{"compound": "Mg5ZnO6", "space_group": "C2/m", "system": "at 600 K", "method": "r²SCAN", "lattice component of thermal conductivity (κ_l) [W/mK]": 8.7, "phonon thermal conductivity of the isotopically pure crystal [W/mK]": 8.9, "lattice thermal conductivity κ_L for 100 nm grains [W/mK]": 6.2, "thermal diffusivity α (lattice only) [mm²/s]": 2.1, "C_V per unit volume [MJ/(m³ K)]": 4.11, "heat-capacity-weighted mean anharmonic linewidth relative to frequency (%)": 3.1}
{"compound": "RbAsS2", "space_group": "Cc", "system": "+2% biaxial strain in the (010) plane, other dimensions held", "method": "GGA-PBEsol", "remark": "without LO-TO splitting", "highest phonon wavenumber at q = 0 (without LO–TO splitting) [cm^-1]": 424}
{"compound": "Sr2Fe3O3Se2", "space_group": "Pbam", "method": "HSE", "theoretical E_g^dir [eV]": 3.22, "theoretical band gap with SOC [eV]": 3.22}
{"compound": "Ge0.1Se0.9 glass", "method": "r²SCAN+rVV10", "remark": "a learned potential made the glass", "volumetric mass density [g/cm3]": 4.22}
{"compound": "SnSbAsSe", "space_group": "R3m", "method": "r²SCAN+rVV10 and r²SCAN", "centre of the most intense infrared absorption band [cm^-1]": 155, "highest infrared intensity among the vibrational modes [km/mol]": 239, "total IR intensity [km/mol]": 303, "highest polar LO phonon frequency [cm^-1]": 255}
{"compound": "Cs2HgS2", "space_group": "Pbam", "method": "r²SCAN+rVV10", "energy above the hull (EAH) [meV/atom]": 0.0, "E_coh per atom [eV/atom]": 2.74, "crystal density [g/cm3]": 4.86, "spin-orbit-corrected formation energy per atom [eV/atom]": -1.060}
{"compound": "V2WNi", "space_group": "P4/mmm", "method": "HSE", "DOS near E_F (about ±0.4 eV) [states/eV per atom]": 0.855}
{"compound": "R-3m Bi(0001) on Amm2 BaTiO3(010)", "method": "r²SCAN+rVV10", "shortest interfacial contact distance [Å]": 3.03, "interfacial dipole [eV]": 0.180}
{"compound": "BaSrAu2S2Cl2", "space_group": "P4mm", "method": "GGA-PBEsol", "volume [Å^3/atom]": 23.5}
{"compound": "Li2SrGeS4 (100)", "space_group": "I-42m", "system": "13.0 Å film", "method": "SOGGA", "theoretical bandgap energy [eV]": 2.26, "measured": "bulk Li2SrGeS4 (I-42m): band gap = 3.75 eV (powder, optical absorption edge)"}
{"compound": "Si0.63B0.21Mg0.16OxNy glass (N/(N+O) = 0.22)", "method": "r²SCAN with HSE06's shift", "remark": "a learned potential made the glass", "theoretical Tauc band gap [eV]": 5.713, "refractive index (633 nm)": 1.624}
{"compound": "RbCrI3 (110)", "space_group": "C2/c", "system": "RbI-terminated, with Rb beneath, from the bulk band edges", "method": "r²SCAN+U+rVV10", "valence band maximum below the vacuum level [eV]": 4.60}
{"compound": "BaAu2GeS4", "space_group": "I222", "system": "at 600 K", "method": "r²SCAN+rVV10", "a-axis phonon thermal conductivity κ_ph [W/mK]": 1.2, "b-direction phonon thermal conductivity k_ph [W/mK]": 0.37, "lattice thermal conductivity along [001] [W/mK]": 0.63}
{"compound": "K3PuP2S8", "space_group": "P2_1/c", "method": "r²SCAN+rVV10", "average net Bader charge per K atom [e]": 0.85, "average net Bader charge per Pu atom [e]": 1.84, "average net Bader charge per P atom [e]": 1.68, "average net Bader charge per S atom [e]": -0.97}
{"compound": "Ca2SnGe2", "space_group": "P4/mbm", "system": "V_Sn[0] center, Sn-rich", "method": "r²SCAN", "defect formation energy (no ionic relaxation) [eV]": 0.92}
{"compound": "Fm-3m Cs2PbCl6(110) on Fd-3m Lu2Sn2O7(110)", "method": "r²SCAN+rVV10", "work per unit area to separate the interface into two free surfaces [J/m^2]": 0.52, "shortest interfacial contact distance [Å]": 2.83, "interfacial dipole [eV]": -0.20}
{"compound": "La8Al3Ge9", "space_group": "C2/m", "method": "r²SCAN", "DOS at the Fermi level [per eV per atom]": 0.41}
{"compound": "PtSi3P2", "space_group": "P1", "system": "(20-3) surface, ending in PtSi1.5P (out of PtSi2P) over SiP, from the bulk band edges", "method": "HSE", "valence band maximum below the vacuum level [eV]": 5.45}
{"compound": "Pt3Sb", "space_group": "I4/mmm", "system": "holes", "method": "r²SCAN + spin-orbit coupling", "remark": "The undoped crystal's own electrons and holes change the coefficient by 10 μV/K or more up to 10²¹ per cm³ at 300 K, up to 10²¹ at 600 K and up to 10²¹ at 900 K, and the second set's often at heavier doping and lower temperature too. Those values, of which some even have their sign reversed, hang on the overlap, and on giving electrons and holes the same relaxation time. HSE06 gives these bands no gap", "max. power factor/τ (T = 900 K) [×10¹⁰ W/(m K² s)]": 0.18}
{"compound": "NiTeSe", "space_group": "Pmn2_1", "method": "HSE", "theoretical E_g^dir [eV]": 0.78}
{"compound": "Ag3Pb2Sn3P6", "space_group": "I-43m", "method": "HSE", "theoretical bandgap energy [eV]": 1.30}
{"compound": "Sr2Mg3GaSn4", "space_group": "P-4m2", "method": "r²SCAN", "crystal density [g/cm3]": 4.772, "mean distance to the closest neighbouring atom [Å]": 2.993, "lattice parameter a [Å]": 4.849, "unit cell dimension c [Å]": 11.73, "mean distance between the Mg site and its first-shell neighbors [Å]": 2.863}
{"compound": "MnPd3Pt2", "space_group": "Cmmm", "method": "r²SCAN", "remark": "metallic, and in good metals electrons carry most of the heat", "K/G": 2.88, "longitudinal wave speed c_L [km s⁻¹]": 4.50, "transverse sound velocity [km s⁻¹]": 2.19, "average speed of sound [km s⁻¹]": 2.46, "Debye characteristic temperature [K]": 298, "minimum lattice thermal conductivity κ_min [W/mK]": 0.82}
{"compound": "orthorhombic magnesium silicon nitride", "method": "r²SCANh", "net magnetization [Bohr magnetons per atom]": 0.00}